Simulation summary

Q: What does DFT-r2SCAN give for BeCo₄Fe₂As [P4/mmm, #123]?
A: The atomic volume is 11 Å^3/atom.

Task: estimate the DFT-PBEsol result for AgMgCa [Pnma, #62].
Answer: atomic volume 24 Å^3/atom

Q: What does vdW-DF-cx give for hexagonal La2O3 [P-3m1] (at 4 GPa)?
A: The atomic volume is 16 Å^3/atom.
As measured, La2O3 (Ia-3) at ambient pressure has a volume of 18.62 Å³/atom (diffraction).

Task: estimate the rSCAN result for wurtzite BP (-2.4% equibiaxial strain in (11-20)).
Answer: atomic volume 11 Å^3/atom
As measured, unstrained BP (F-43m) has a volume of 11.77 Å³/atom (diffraction).

Q: What does DFT-r2SCAN give for SrK₂Br₃Cl [P-4, #81]?
A: The atomic volume is 31 Å^3/atom.

Q: What does r2SCAN+rVV10 give for MoUO₄ [P2/c, #13]?
A: The atomic volume is 13 Å^3/atom.

Task: estimate the PW91 result for Al₂Hf [P6/mmm, #191].
Answer: atomic volume 18 Å^3/atom

Q: What does DFT-PBEsol give for MgBe2N2 [P-3m1] (at 1.5 GPa)?
A: The atomic volume is 8 Å^3/atom.
When MgBe2N2 (P-3m1) at ambient pressure is measured, the volume is 7.70 Å³/atom (diffraction).

Q: What does DFT-r2SCAN give for PbInBaH [P3m1, #156]?
A: The atomic volume is 28 Å^3/atom.

Task: estimate the DFT-r2SCAN result for Al₃CoO₆ [R3, #146].
Answer: atomic volume 9 Å^3/atom

Q: What does DFT (LDA) give for AgLi₂Ge [F-43m, #216]?
A: The atomic volume is 14 Å^3/atom.
Measurements on AgLi2Ge (R-3m) find a volume of 15.20 Å³/atom (150 K, diffraction).

Task: estimate the DFT-r2SCAN result for AgNaI₂ [R-3m, #166].
Answer: atomic volume 42 Å^3/atom

Q: What does rSCAN give for zinc-blende ZnSe?
A: The atomic volume is 23 Å^3/atom.
In experiments on it, the volume is 22.76 Å³/atom (diffraction).

Q: What does DFT (LDA) give for BiBa₆Na₂SbO₁₂ [R-3, #148]?
A: The atomic volume is 16 Å^3/atom.

Q: What does DFT-r2SCAN give for FeB-type HfB [Pnma, #62]?
A: The atomic volume is 13 Å^3/atom.

Task: estimate the DFT-PBEsol result for WC-type VN.
Answer: atomic volume 8 Å^3/atom
When VN (Fm-3m) is measured, the volume is 8.79 Å³/atom (diffraction).

Q: What does DFT-PBEsol give for GaScYN₃ [Cm, #8] (+1.5% equibiaxial strain in (001))?
A: The atomic volume is 12 Å^3/atom.

Q: What does DFT-r2SCAN give for TaCrO₄ [I4₁md, #109]?
A: The atomic volume is 11 Å^3/atom.

Q: What does DFT-PBE give for TiMgCs₂Se₄ [Fddd, #70]?
A: The atomic volume is 38 Å^3/atom.

Q: What does DFT-r2SCAN give for RuNbB₃ [Cmcm, #63]?
A: The atomic volume is 9 Å^3/atom.

Q: What does DFT-r2SCAN give for alpha-GeTe [R3m, #160] (-2% equibiaxial strain in (0001))?
A: The atomic volume is 28 Å^3/atom.
In experiments on unstrained GeTe (Fm-3m), the volume is 27.27 Å³/atom (diffraction).

Task: estimate the r2SCAN+rVV10 result for Li2TiSe3 [C2/m].
Answer: atomic volume 19 Å^3/atom

Q: What does SevenNet-0 (machine-learned potential) give for AgMo₃ [Cmmm, #65]?
A: The atomic volume is 16 Å^3/atom.

Q: What does r2SCAN+rVV10 give for Cs3P7 [R3c]?
A: The atomic volume is 34 Å^3/atom.

Task: estimate the DFT-r2SCAN result for NbTa₂TiN₄ [I-4m2, #119].
Answer: atomic volume 10 Å^3/atom

Q: What does r2SCAN+rVV10 give for InScRb₂Br₆ [Fm-3m, #225]?
A: The atomic volume is 37 Å^3/atom.

Q: What does DFT-PBE give for Nb₃CrSe₆ [P6₃22, #182]?
A: The atomic volume is 20 Å^3/atom.

Task: estimate the DFT-PBE result for fcc Ir [Fm-3m].
Answer: atomic volume 15 Å^3/atom
In experiments on Ir (Fm-3m), the volume is 14.15 Å³/atom (diffraction).

Q: What does r2SCAN+rVV10 give for PdAc₂Sb₂Te₂ [P4mm, #99]?
A: The atomic volume is 31 Å^3/atom.

Q: What does DFT (LDA) give for Pb₂LiRbCl₆ [P4/mmm, #123]?
A: The atomic volume is 33 Å^3/atom.

Task: estimate the MACE-MPA-0 (machine-learned potential) result for Si₃Ge₃N₈ [R3, #146] (+3% [0001] uniaxial strain).
Answer: atomic volume 11 Å^3/atom

Task: estimate the DFT-r2SCAN result for Hf2Ru2Rh4B [I4/mmm].
Answer: atomic volume 14 Å^3/atom